Computed values

1. niobium indium carbide MAX phase in P63/mmc, no. 194: DFT-r2SCAN atomic volume 15.8 A^3/atom
2. Ga2ZnSr3 in Cmmm, no. 65: DFT-r2SCAN atomic volume 29.3 A^3/atom
3. Zn6AgCuMg in Cm, no. 8: DFT-r2SCAN atomic volume 14.6 A^3/atom
4. LaPoF in P63/mmc, no. 194: DFT-r2SCAN atomic volume 25.5 A^3/atom
5. LaSc2Ru in P4/mmm: DFT-r2SCAN atomic volume 23.7 A^3/atom
6. caesium cyanide in Pmmn, no. 59: r²SCAN0 atomic volume 31.2 A^3/atom
7. Os3Zr3SiP2 in P-62m, no. 189: DFT-r2SCAN atomic volume 15.5 A^3/atom
8. Ti4Sc3Ge2N10 in P-3m1, no. 164: DFT-r2SCAN atomic volume 10.7 A^3/atom
9. molybdenum diarsenide in Cmc21, no. 36, pressurized to 6 GPa: PET-OMat-S (machine-learned potential) atomic volume 16.6 A^3/atom [measured: MoAs2 (C2) at ambient pressure: volume = 16.77 Å³/atom (diffraction)]
10. In5N2AsSb2 in R3m, no. 160: DFT-PBEsol atomic volume 24.7 A^3/atom
11. Bi8Zn3La4 in I-42m, no. 121: DFT-r2SCAN atomic volume 29.7 A^3/atom
12. SnIrBa4 in C2/c, no. 15: DFT-r2SCAN atomic volume 39.9 A^3/atom
13. M23C6-type Cr21Mo2C6: DFT-r2SCAN atomic volume 10.6 A^3/atom
14. Sn2Pb5Te7 in Immm, no. 71, Immm site ordering, fraction of unlike pairs = 29%: DFT-PBEsol atomic volume 32.8 A^3/atom
15. ZnCdO2 in P3m1, no. 156: DFT-r2SCAN atomic volume 13.9 A^3/atom
16. AlCo2Si in Fm-3m, no. 225, spin-polarized, FM: rVV10 atomic volume 11.2 A^3/atom
17. AlCo2B2 in Pmmm, no. 47: DFT-r2SCAN atomic volume 8.9 A^3/atom
18. MnNaBr2Cl in Cmcm, no. 63: r²SCAN+U+rVV10 atomic volume 24.0 A^3/atom
19. tetradymite-type Bi2Te2Se, under uniaxial strain of +1.5% in the [1-100] direction: PET-OMat-S+D3(BJ) (machine-learned potential) atomic volume 31.8 A^3/atom
20. FeMgLu2O6 in P-1, no. 2: r²SCAN+U atomic volume 11.0 A^3/atom
21. AmFrCl3 in I4/mcm, no. 140: r²SCAN+rVV10 atomic volume 34.7 A^3/atom
22. TaY15Si16 in Cmm2, no. 35: DFT-r2SCAN atomic volume 21.2 A^3/atom
23. MgLaCu in P4/nmm: DFT-r2SCAN atomic volume 23.8 A^3/atom
24. GaRu3Y2 in P63/mmc, no. 194: DFT-r2SCAN atomic volume 18.0 A^3/atom